Simulation summary

- MgZnO2 (P-6m2), (0001)-plane biaxial strain: -1%: optB88-vdW mean atomic volume 11.4 Å3/atom
- TaVO4 (P21212): r²SCAN+rVV10 maximum on-site magnetic moment 1.48 μB, magnetization 0.00 T, energetic preference for ferromagnetism over the lowest-lying alternative ordering -1.1 meV per magnetic atom
- ε-HfH2 (I4/mmm): r2SCAN density 11.62 g/cc, E_compound − E_competing phases -49 meV atom⁻¹, cohesive energy per atom 4.24 eV atom⁻¹, electronic DOS g(E_F) 0.15 per eV per atom; vs observed: density = 11.4 g/cm³
- Ca4SO3 (Pm-3m): PET-OMAD-S (machine-learned potential) mean atomic volume 16.1 Å3/atom
- HfSiS4 (I41/amd): r2SCAN density 4.467 g/cc, mean distance to the closest neighbouring atom 2.201 Å, unit-cell parameter a 8.225 Å, cell length c 7.358 Å, mean first-shell distance ⟨R⟩ for the S site 2.114 Å
- (331) HfMoTc2 surface (Fm-3m): r²SCAN+rVV10 surface energy σ 3.38 J m⁻²
- W2Mo (P-3m1): r2SCAN lowest ω_opt(Γ) (< 0 if imaginary) 164.3 1/cm, ρ_ab (phonon-limited, 300 K) 5.260 μΩ·cm, c-axis electron-phonon resistivity at 300 K 5.186 μΩ·cm, total EPC strength λ 0.303, electron mean free path at 300 K 16.46 nm
- cubic Li2S: PET-OMat-S (machine-learned potential) average κ_L at 300 K 11.44 W/mK, orientation-averaged phonon thermal conductivity at 300 K for isotopically pure material 11.91 W/mK
- YIr4B4 (P42/nmc): PBE density 13.76 g/cc, E_compound − E_competing phases 54 meV atom⁻¹, cohesive energy per atom 7.01 eV atom⁻¹, electronic DOS g(E_F) 0.41 per eV per atom
- B2 ZrRu (Pm-3m): PBEsol with the coupling to phonons electronic heat capacity coefficient γ_el 1.50 mJ/(mol K²)
- wurtzite AlN (P63mc): PBEsol+D3 conduction-band effective mass 0.30 m_0
- CsBi5Te8 (C2/m): HSE06 calculated direct gap E_g^dir 1.44 eV
- Ca2C (Fm-3m): r2SCAN density 2.50 g/cc, cohesive energy per atom 3.70 eV atom⁻¹
- ZrO2 (P42/nmc): r2SCAN density 6.04 g/cc, E_compound − E_competing phases 27 meV atom⁻¹, cohesive energy per atom 7.51 eV atom⁻¹; vs observed: density = 6.1 g/cm³ (tetragonal, theoretical density); ZrO2 (P21/c): cohesive energy = 7.59 eV per atom (atomization enthalpy at 298 K, from measured heats, thermochemical cycle)
- RbCu2I3 (Cmcm): r²SCAN+rVV10 density 4.97 g/cc, E_compound − E_competing phases 12 meV atom⁻¹, cohesive energy per atom 2.93 eV atom⁻¹
- KLiBi2 (P4/mmm): r2SCAN density 6.67 g/cc, E_compound − E_competing phases 98 meV atom⁻¹, electronic DOS g(E_F) 0.34 per eV per atom
- (11-20) InGaPSb surface (R3m), thickness t = 4.3 Å: PBEsol calculated lowest direct bandgap 1.633 eV
- Al4As3PO16 (I-4), -3% axial strain in the [001] direction: PBE+D3 calculated lowest direct bandgap 4.518 eV
- TaNbS8 (Cc): r2SCAN highest hole effective mass in any crystal direction 10.96 m_0, VB1–VB2 splitting at the VBM 1.13 eV, minimum interband spacing to the next-higher band over near-edge electron states 0.15 eV, minimum splitting between the top two valence bands near the VBM 0.85 eV, splitting between the spin-up and spin-down conduction band minima 0.00 eV, splitting between the spin-up and spin-down valence band maxima 0.00 eV
- (10-10) 1T-NiTe2 surface, thickness t = 6.6 Å: PBEsol calculated energy band gap 0.00 eV; vs observed: bulk NiTe2 (P-3m1): band gap = 0 eV (a metal, no gap)
- Y2InS4 (Fd-3m): r2SCAN net magnetic moment μ 0.00 μB per atom
- Ba2CaCl6 (P-62m): r²SCAN+rVV10 highest piezoelectric coupling k² for thickness-longitudinal vibration 4.6 %, maximum longitudinal piezoelectric strain coefficient 15.9 pC/N, e_33,max 0.56 C/m², piezoelectric voltage coefficient g_33 along the direction of its maximum 143.5 mV m/N, hydrostatic piezoelectric coefficient d_h 0.0 pC/N, highest piezoelectric charge constant in shear 31.7 pC/N
- BaCd(SO4)2 (R-3m): HSE06 calculated direct gap E_g^dir 5.61 eV, density 4.67 g/cc, E_compound − E_competing phases 16 meV atom⁻¹
- Ta2W3Os4 (I4/mmm): r2SCAN density 19.74 g/cc, cohesive energy per atom 7.97 eV atom⁻¹, electronic DOS g(E_F) 0.74 per eV per atom
- Ag (R-3m): MEAM (force field) mean atomic volume 16.9 Å3/atom; vs observed: Ag (Fm-3m): volume = 17.06 Å³/atom (diffraction)
- HfNiSi (F-43m): PBEsol lowest ω_opt(Γ) (< 0 if imaginary) 245.6 1/cm, birefringence (n_e − n_o) 0.000
- Mn5GaO8 (I-4m2): r2SCAN (remark: the magnetic order is undecided) maximum on-site magnetic moment 3.79 μB, magnetization 0.00 T, abs(P(E_F)) 0.0 %, energetic preference for ferromagnetism over the lowest-lying alternative ordering -50.5 meV per magnetic atom
- Zr2BeB3 (Pmma), no spin: r2SCAN formation enthalpy -0.84 eV atom⁻¹
- SrTl2Pb (P4/mmm), wavelength: 532, thickness: 10: PBEsol minimum plasma energy over polarizations 6.85 eV, reflectance at 532 nm 79 %, −Re(ε)/Im(ε) at a wavelength of 532 nm 1.73, L* value 91, colour coordinate a* -2, CIE 1976 colour parameter b* 3
- CdCu2S2 (I4/mmm): r2SCAN mean atomic volume 16.6 Å3/atom
- LaIrIn (P-62m): r2SCAN density 10.61 g/cc, cohesive energy per atom 5.26 eV atom⁻¹, electronic DOS g(E_F) 0.85 per eV per atom
- LiNiGe (P4/nmm): phonons alone in PBEsol, at 300 K 300 K mean free path of conduction electrons 6.0 nm